First-principles data

- rock-salt ZrN [Fm-3m], -2% isotropic strain within the (001) plane: DFT (PBEsol) density of states within about 0.2 eV of the Fermi level 0.315 states/eV per atom, mean Fermi velocity 10.47 10⁵ m/s, Drude plasma energy (mean over directions) 9.164 eV, Drude plasma energy (in the basal plane) 9.262 eV, Drude plasma energy (along c) 8.963 eV, resistivity times mean free path, ρλ (mean over directions) 6.417 10⁻¹⁶ Ω m² [lab value: ZrN (Fm-3m): plasma energy = 8.08 eV (film, Drude-Lorentz fit to a published dielectric function), plasma energy = 7.35 eV (film, 295 K, Drude-Lorentz fit to published optical spectra)]
- NbOBrF2 [Cm]: r²SCAN+rVV10 exfoliation energy 11.4 meV/Å², depth of a free layer's lowest empty level below the vacuum's 5.85 eV
- K2ZnGaH2 [R3m]: r2SCAN meta-GGA net magnetic moment 0.0 μB per atom
- MnCuGe [R3m], transition: Curie: PBE force theorem Curie-Weiss temperature by the force theorem 357 K